Simulation summary

formula & symmetry & case & method & remark & result & lab value \\
\hline
amorphous Si73B27 at 2.394 g/cm³ & - & - & r²SCAN+rVV10 & a learned potential made the glass & elastic modulus (E) 134.636 GPa; average coordination number 4.363; average bond length d_avg 2.177 Å; formation energy 0.318 eV/atom; calculated pressure -0.394 GPa & - \\
Cr₅V₅Ge₆ & No. 8 & - & DFT (r2SCAN) & - & net magnetic moment μ 0.04 μB per atom & - \\
V₆SnO₁₂ & No. 148 & - & r²SCAN+U & - & electric field gradient (EFG) V_zz at tin nuclei 8.76 ×10²¹ V/m²; asymmetry parameter η of the Sn EFG tensor 0.00; electric field gradient (EFG) V_zz at vanadium nuclei -5.58 ×10²¹ V/m²; asymmetry parameter η of the V EFG tensor 0.21; modulus of the vanadium nuclear quadrupole coupling e²Qq/h 7.02 MHz; V NQR frequency ν_NQR (highest line) 1.50 MHz & - \\
collinsite (Ca₂Mg(PO₄)₂·2H₂O) & - & Mg-on-Ca antisite & r²SCAN with HSE06 band edges & further charges may be stable & N_unpaired (q = +1) 1; N_unpaired (q = 0) 0.00; N_unpaired (q = -2) 0.00 & - \\
LiAsO₃ (lithium metaarsenate) & No. 161 & spin polarisation off & hybrid DFT (HSE06) & - & computed energy gap 3.53 eV & - \\
ScS & P63/mmc & - & DFT (r2SCAN) & - & bulk elastic modulus 107 GPa & - \\
CeRb₂CsF₆ & No. 14 & - & hybrid DFT (HSE06) & - & maximum absolute local magnetic moment on Ce (atomic-sphere integration) 0.93 Bohr magnetons & - \\
CrTiO3 & P1 & - & r²SCAN+U shifted to the HSE06 gap & - & refractive index extrapolated to infinite wavelength 2.48; optical permittivity ε_opt 6.16; RI at 589 nm 3.13; optical anisotropy Δn in the long-wavelength limit 0.141; refractive-index anisotropy at 589 nm 0.623; direct optical absorption onset E_onset at 1 μm⁻¹ 2.15 eV & - \\
Nb₃PdS₆ & No. 148 & - & DFT (r2SCAN) & - & net magnetic moment μ 0.03 μB per atom & - \\
TlKF₂ & No. 11 & - & r²SCAN shifted to the HSE06 gap & - & direct optical absorption onset E_onset at 1 μm⁻¹ 4.17 eV; computed blueshift of the absorption onset from the bandgap 0.17 eV; direct optical absorption onset E_onset at 10 μm⁻¹ 4.53 eV; direct optical absorption coefficient α at λ = 589 nm 0.00 per μm; η_max of an ideal 0.5 μm thick solar cell (direct transitions only) 0.0 % & - \\
Zn₂Pt₉Nb & No. 123 & - & DFT (r2SCAN) & - & Nb 4d projected DOS at the Fermi level (states/eV per Nb atom) 0.34; Pt 5d projected DOS at the Fermi level (states/eV per Pt atom) 0.75; Zn 3d projected DOS at the Fermi level (states/eV per Zn atom) 0.010 & - \\
BaZn2(BO3)2 & P212121 & - & hybrid DFT (HSE06) & - & optical permittivity ε_opt 2.93; RI 1.71; linear birefringence 0.048; sub-bandgap reflectance 0.069; electronic polarisability 13.0 Å³ per formula unit & - \\
zinc-blende silicon carbide & - & - & PBE+D3 & - & elastic constant C33 393 GPa; elastic constant C44 248 GPa; elastic constant C66 248 GPa & C44 236 GPa \\
LuNaPoTe & No. 160 & (1+1) SL & WC & - & computed energy gap 1.01 eV & - \\
GaInPSb & No. 160 & +2.4% axial strain in the [0001] direction & DFT (PBEsol) & - & frequency of the lowest Γ-point optical mode (negative values denote imaginary frequencies) 32.86 cm^-1 & - \\
Al₂Ir₂NiFeZr₂ & No. 115 & - & DFT (r2SCAN) & - & electric field gradient (EFG) V_zz at aluminum nuclei 0.25 ×10²¹ V/m²; asymmetry parameter η of the Al EFG tensor 0.87; modulus of the aluminum nuclear quadrupole coupling e²Qq/h 0.886 MHz; Al NQR frequency ν_NQR (highest line) 0.239 MHz & - \\
Ba₃S₄I₂ & No. 15 & substitutional Te impurity at the I site, in equilibrium with the host's decomposition products & r²SCAN+rVV10 with HSE06 band edges & - & formation energy (E_F = E_g/2) 0.52 eV & - \\
PdTe & R-3m & - & r²SCAN+rVV10 & - & mean Bader effective charge Q_B of Pd -0.18 e; mean Bader effective charge Q_B of Te 0.18 e & - \\
Al₂MoTi₃ & No. 164 & - & DFT (PBEsol) & - & 300 K nanowire resistivity for a square cross section 8 nm on a side 108.6 micro-ohm cm & - \\
IrPtNiO₆ & No. 163 & - & r²SCAN+U & - & shear modulus G 71.1 GPa; elastic modulus (E) 185 GPa; Poisson's ratio σ 0.30; theoretical density 9.29 g cm⁻³; B 146 GPa; universal anisotropy 0.86 & - \\
ordered Zr₀.₅Ti₀.₅S₂ & No. 10 & - & HSE06+D3(BJ) & - & mean atomic volume 19.6 Å³/atom & - \\
Mg4Cu2Ga5 & P2/m & - & DFT (r2SCAN) & - & lightness (L*) 92; CIELAB a* -2; CIE b* 2; chroma C* 3 & - \\
AuSrBaP & No. 216 & - & DFT (PBEsol) & - & mean atomic volume 27.3 Å³/atom & - \\
SnMg₃Se₂Te₂ & No. 123 & - & DFT (r2SCAN) & - & mean atomic volume 25.4 Å³/atom & - \\